GeBi$_{4}$Te$_{7}$ in P-3m1, biaxially strained by -2% in the (0001) plane by HSE06 hybrid DFT => theoretical minimum direct band gap 1.103 eV [observed: unstrained GeBi4Te7 (P-3m1): band gap 0.21 eV (powder, temperature dependence of resistivity in the intrinsic region)]
film of face-centered cubic Au (111) on hexagonal TlInS$_{2}$ (0001) by r2SCAN+rVV10 (remark: this method failed a lab check: work of separation) => work of separation 0.641 J/m^2
Sc$_{3}$IrSi$_{3}$ in Pnma by r2SCAN meta-GGA => B$_{0}$ 135 GPa
NiPdPtCu in P4mm by r2SCAN meta-GGA => R(450 nm) 60 %, R(550 nm) 65 %, R(633 nm) 69 %, R(650 nm) 70 %
Pa$_{2}$CTe$_{2}$ in C2/m by r2SCAN meta-GGA => theoretical bandgap energy 0.0 eV
film of rock-salt NbN (100) on cubic ThO$_{2}$ (110) by r2SCAN+rVV10 => shortest interfacial contact distance 1.98 Å, interface dipole potential 1.51 eV
Hf$_{2}$TiO$_{6}$ in P4$_{2}$/mnm by r2SCAN+U => total magnetic moment per atom 0.0 Bohr magnetons per atom
film of face-centered cubic Al (100) on cubic Sc$_{3}$InN (100) by r2SCAN+rVV10 => work of separation 2.28 J/m^2, shortest interfacial contact distance 2.05 Å, contact potential difference Φ(film) − Φ(substrate) 0.99 eV
film of orthorhombic Cu$_{3}$Sn (100) on cubic Laves phase NdMg$_{2}$ (111) by r2SCAN+rVV10 => work of separation 2.21 J/m^2, shortest interfacial contact distance 2.72 Å, contact potential difference Φ(film) − Φ(substrate) 1.42 eV
Li2ZnGeS4 in Pc by r2SCAN meta-GGA (remark: signs depend on the cell's orientation) => nonlinear optical coefficient d$_{11}$ -11.5 pm/V, nonlinear optical coefficient d$_{12}$ 5.44 pm/V, nonlinear optical coefficient d$_{13}$ 4.21 pm/V, nonlinear optical coefficient d$_{32}$ 0.66 pm/V, nonlinear optical coefficient d$_{31}$ -0.61 pm/V, nonlinear optical coefficient d$_{33}$ -0.23 pm/V
CaPtF6 in R-3 by r2SCAN+rVV10 => total magnetic moment per atom 0.0 Bohr magnetons per atom
Sr$_{7}$Bi$_{3}$O$_{2}$ in I4/mmm by r2SCAN+rVV10 => mass density 5.94 g/cm^3, decomposition energy ΔE$_{d}$ (compound minus competing phases) 54 meV atom⁻¹, E$_{coh}$ 3.97 eV/atom, N(E$_{F}$) 0.32 per eV per atom
barium hexafluoroplumbate (BaPbF$_{6}$) in R-3m by MACE-MPA-0 (machine-learned potential) (remark: without LO-TO splitting) => maximum zone-center phonon frequency (no LO-TO splitting) 489 1/cm
In$_{2}$HfI$_{6}$ in R-3 by r2SCAN+rVV10 => B$_{0}$ 14 GPa
lanthanum scandate (LaScO$_{3}$) in R-3c, holes by r2SCAN+SOC => thermoelectric power at 900 K and a carrier density of 1e+18 cm⁻³ 815 μV/K, thermoelectric power at 900 K and a carrier density of 1e+19 cm⁻³ 618 μV/K, thermoelectric power at 900 K and a carrier density of 1e+20 cm⁻³ 424 μV/K, thermoelectric power at 900 K and a carrier density of 1e+21 cm⁻³ 256 μV/K
Fr$_{2}$GeCl$_{4}$ in I4/mmm by r2SCAN+rVV10 => basal-plane hole effective mass 0.15 m0
HfZrS4 in C2/m, at 300 K by r2SCAN+rVV10 => median group velocity of heat-carrying phonons along the direction of lowest thermal conductivity 1.5 km/s, median lifetime of heat-carrying phonons along the direction of lowest thermal conductivity 36 ps
Rb$_{2}$NaVOF$_{5}$ in I4mm by HSE06 hybrid DFT => theoretical smallest valence-to-conduction band separation at the same k-point 4.18 eV
wurtzite cadmium telluride, holes by HSE06+SOC => maximum PF/τ at 300 K 5.2 ×10¹⁰ W/(m K² s), maximum PF/τ at 600 K 14 ×10¹⁰ W/(m K² s), maximum PF/τ at 900 K 26 ×10¹⁰ W/(m K² s)
HfMnCoRh in F-43m by r2SCAN meta-GGA => ΔH$_{f}$ -0.6 eV/atom
Hf$_{5}$Ru$_{6}$Sb in Immm, 121Sb Mössbauer spectrum by r2SCAN meta-GGA => δ$_{IS}$ (Sb, rel. to InSb) 3.38 mm/s, signed quadrupole coupling constant (QCC) of Sb -0.96 mm/s, antimony electric field gradient (V$_{zz}$) 2.19 ×10²¹ V/m², EFG asymmetry parameter η at the Sb site 0.16
magnesium orthogermanate (Mg$_{2}$GeO$_{4}$) in Fd-3m, holes by r2SCAN+SOC => thermoelectric power at 900 K and a carrier density of 1e+18 cm⁻³ 889 μV/K, thermoelectric power at 900 K and a carrier density of 1e+19 cm⁻³ 690 μV/K, thermoelectric power at 900 K and a carrier density of 1e+20 cm⁻³ 492 μV/K, thermoelectric power at 900 K and a carrier density of 1e+21 cm⁻³ 296 μV/K
Zn$_{2}$VO$_{4}$ in Imma by Boltzmann equation in r2SCAN+U => coherence fraction κ$_{C}$/κ$_{L}$ at 300 K (r2SCAN+U, BTE) 10.00 %, r2SCAN+U BTE mode-averaged phonon linewidth normalized by frequency at 300 K 3.60 %
Eu2UF8 in I4/mmm by HSE06 hybrid DFT => theoretical smallest valence-to-conduction band separation at the same k-point 0.12 eV